Computed values

fluorite-type ScH2
functional: DFT-LDA
min. optical phonon freq. at Γ (imag. as negative): 1052 cm⁻¹
isotropically averaged linear thermal expansion coefficient (TEC) at room temperature: 5.599 ppm/K
Grüneisen coefficient at a temperature of 300 K: 0.956
CP(T = 300 K): 29.808 J/(mol K)
entropy at 298.15 K: 27.546 J/(mol K)

RbBi2 (space group Fd-3m, no. 227)
functional: PET-OMAD-S (machine-learned potential)
min. optical phonon freq. at Γ (imag. as negative): 41.60 cm⁻¹
isotropically averaged linear thermal expansion coefficient (TEC) at room temperature: 25.75 ppm/K
Grüneisen coefficient at a temperature of 300 K: 2.045
CP(T = 300 K): 77.88 J/(mol K)
entropy at 298.15 K: 176.97 J/(mol K)

ZnSnSb2 (space group I-42d)
functional: PET-OMAD-S (machine-learned potential)
min. optical phonon freq. at Γ (imag. as negative): 39.92 cm⁻¹
isotropically averaged linear thermal expansion coefficient (TEC) at room temperature: 3.595 ppm/K
Grüneisen coefficient at a temperature of 300 K: 0.367
CP(T = 300 K): 96.44 J/(mol K)
entropy at 298.15 K: 172.20 J/(mol K)

hexagonal LiI
functional: PET-OMAD-S (machine-learned potential)
min. optical phonon freq. at Γ (imag. as negative): 26.38 cm⁻¹
isotropically averaged linear thermal expansion coefficient (TEC) at room temperature: 39.68 ppm/K
in-plane (⊥ c) coefficient of linear thermal expansion at room temperature: 41.71 ppm/K
αc at room temperature: 35.63 ppm/K
Grüneisen coefficient at a temperature of 300 K: 1.429
CP(T = 300 K): 48.82 J/(mol K)
experimental value: LiI (Fm-3m): linear thermal expansion coefficient 59.4 10⁻⁶/K (293 K), heat capacity 51 J/(mol K) (298 K); LiI (NaCl structure, Fm-3m): linear thermal expansion coefficient 59 10⁻⁶/K (298 K, dilatometer); LiI (rock salt, Fm-3m): Grüneisen parameter 2.26 (single crystal, 295 K, thermodynamic); LiI (rocksalt, Fm-3m): linear thermal expansion coefficient 56 10⁻⁶/K

Ag3Sb (space group Pmm2)
functional: DFT (PBEsol)
min. optical phonon freq. at Γ (imag. as negative): 58.69 cm⁻¹
isotropically averaged linear thermal expansion coefficient (TEC) at room temperature: 23.00 ppm/K
Grüneisen coefficient at a temperature of 300 K: 3.027
CP(T = 300 K): 105.04 J/(mol K)
entropy at 298.15 K: 194.80 J/(mol K)
experimental value: standard entropy 195.9 J/(mol K) (298.15 K, solid-state galvanic cell); Ag3Sb (phase not stated): heat capacity 102 J/(mol K) (298 K)

LaBi3 (space group Pm-3m)
functional: PET-OMAD-S (machine-learned potential)
min. optical phonon freq. at Γ (imag. as negative): 64.73 cm⁻¹
isotropically averaged linear thermal expansion coefficient (TEC) at room temperature: 24.63 ppm/K
Grüneisen coefficient at a temperature of 300 K: 2.795
CP(T = 300 K): 105.20 J/(mol K)
entropy at 298.15 K: 234.88 J/(mol K)

alpha-GeTe (space group R3m), at 3 GPa
functional: PET-OMAD-S (machine-learned potential)
min. optical phonon freq. at Γ (imag. as negative): 38.84 cm⁻¹
isotropically averaged linear thermal expansion coefficient (TEC) at room temperature: 12.55 ppm/K
in-plane (⊥ c) coefficient of linear thermal expansion at room temperature: 23.05 ppm/K
αc at room temperature: -8.466 ppm/K
Grüneisen coefficient at a temperature of 300 K: 1.198
CP(T = 300 K): 49.30 J/(mol K)
experimental value: GeTe (R3m) at ambient pressure: linear thermal expansion coefficient 23 10⁻⁶/K (298 K), heat capacity 51.9 J/(mol K) (298.15 K)

L21 NbRu2Al
functional: DFT (PBEsol)
min. optical phonon freq. at Γ (imag. as negative): 203.4 cm⁻¹
isotropically averaged linear thermal expansion coefficient (TEC) at room temperature: 6.083 ppm/K
Grüneisen coefficient at a temperature of 300 K: 1.748
CP(T = 300 K): 91.32 J/(mol K)
entropy at 298.15 K: 103.16 J/(mol K)

CaBGeH (space group P3m1)
functional: PET-OMAD-S (machine-learned potential)
min. optical phonon freq. at Γ (imag. as negative): 204.7 cm⁻¹
isotropically averaged linear thermal expansion coefficient (TEC) at room temperature: 6.889 ppm/K
in-plane (⊥ c) coefficient of linear thermal expansion at room temperature: 21.34 ppm/K
αc at room temperature: -22.01 ppm/K
Grüneisen coefficient at a temperature of 300 K: 0.775
CP(T = 300 K): 64.52 J/(mol K)

Rb2HgO2 (space group I4/mmm)
functional: PET-OMAD-S (machine-learned potential)
min. optical phonon freq. at Γ (imag. as negative): 60.75 cm⁻¹
isotropically averaged linear thermal expansion coefficient (TEC) at room temperature: 28.69 ppm/K
in-plane (⊥ c) coefficient of linear thermal expansion at room temperature: 36.76 ppm/K
αc at room temperature: 12.55 ppm/K
Grüneisen coefficient at a temperature of 300 K: 1.409
CP(T = 300 K): 117.40 J/(mol K)

D022 TiAl3 (space group I4/mmm)
functional: PET-OMAD-S (machine-learned potential)
min. optical phonon freq. at Γ (imag. as negative): 200.6 cm⁻¹
isotropically averaged linear thermal expansion coefficient (TEC) at room temperature: 13.33 ppm/K
in-plane (⊥ c) coefficient of linear thermal expansion at room temperature: 12.20 ppm/K
αc at room temperature: 15.59 ppm/K
Grüneisen coefficient at a temperature of 300 K: 1.708
CP(T = 300 K): 89.96 J/(mol K)
experimental value: linear thermal expansion coefficient 13.5 10⁻⁶/K, heat capacity 98.38 J/(mol K) (298 K)

AlN, external pressure of 15 GPa
functional: PET-OMAD-S (machine-learned potential)
min. optical phonon freq. at Γ (imag. as negative): 217.6 cm⁻¹
isotropically averaged linear thermal expansion coefficient (TEC) at room temperature: 1.347 ppm/K
in-plane (⊥ c) coefficient of linear thermal expansion at room temperature: 2.222 ppm/K
αc at room temperature: -0.405 ppm/K
Grüneisen coefficient at a temperature of 300 K: 0.419
CP(T = 300 K): 28.84 J/(mol K)
experimental value: AlN (P63mc) at ambient pressure: linear thermal expansion coefficient 4.4 10⁻⁶/K (ceramic, >99.8% purity), linear thermal expansion coefficient 4.2 10⁻⁶/K (along c, 293 to 1073 K); AlN (hexagonal, P63mc) at ambient pressure: linear thermal expansion coefficient 5.3 10⁻⁶/K (in the basal plane); AlN (wurtzite, P63mc) at ambient pressure: heat capacity 29.8 J/(mol K)